First-principles data

formula  symmetry  case  method  remark  calculated energy band gap [eV]  experiment
Na2CuP  Cmcm  -  DD-r2SCANH with spin-orbit coupling  -  1.40  -
Al2RhSe5  Pmn2_1  -  r2SCAN+rVV10  -  0.00  -
ZrIr2As2  I4/mmm  same cell size and shape as ZrCo2As2  PBEsol+SOC  -  0.00  -
Y7Ir2Se2  Imm2  -  r²SCAN  -  0.00  -
Mg2BiAsO6  Cmcm  -  HSE  -  4.87  -
Sr2Y2Au2SeS5  Pm  -  HSE  -  1.30  -
Gd2CN2O2  P-3m1  (0001) in-plane biaxial strain of +1.6%, no out-of-plane cell relaxation  HSE  -  4.91  -
BaGeSi  P2_13  -  GGA-PBEsol  -  0.00  -
Pt5Al2O4  P3m1  -  r²SCAN  -  0.00  -
Al2O3  R-3  -  HSE  -  7.32  Al2O3 (phase not stated): band gap = 8.7 eV (approximate value)
BeSiB  F-43m  same cell size and shape as BeAlB  HSE  -  0.00  -
HfGa2Al  P4/mmm  -  r²SCAN  -  0.00  -
CsPdO6I  P312  -  HSE  -  3.16  -
LiYTi2O6  R3  +1% uniaxial strain along [11-20]  GLLB-SC  -  5.42  -
HgHfCl6  R-3  -  HISS  -  3.98  -
MgAgAs-type ErPdSb  -  -  r2SCAN0  4f levels left out  1.07  band gap = 0.28 eV (polycrystal, Arrhenius slope of high-temperature resistivity)
NaAgSiF6  Pnma  -  r²SCAN  -  3.91  -
PbSbAsO6  P312  on the lattice of BaSbAsO6  DD-RSH-CAM  -  4.84  -
CsUBr6  R-3  -  r2SCAN+rVV10  -  1.59  -
K4Nb2S11  Pca21  -  HSE  -  2.28  -
Ba5Bi2O2  Cc  -  HSEsol  -  1.27  -
Cu2AlO2(BO3) ludwigite  -  -  HSE  -  3.85  -
AlTaO4  I4_1md  -  HSE  -  4.35  -
MgIn2SnAs4  I-42m  biaxial ε∥ = +1%, (001) plane  evGW0@r2SCAN  -  0.82  -